{"formula": "KHI2F12 (I4/mcm, 64 atoms per cell, 113 K, X-ray diffraction)", "source": "experimental", "unit cell volume": "993.7 Å³, or 15.53 Å³ per atom"}
{"formula": "NbAlNi2 (Fm-3m, 16 atoms per cell, experimental value quoted from Waki et al.)", "source": "experimental", "unit cell volume": "212.7 Å³, or 13.29 Å³ per atom"}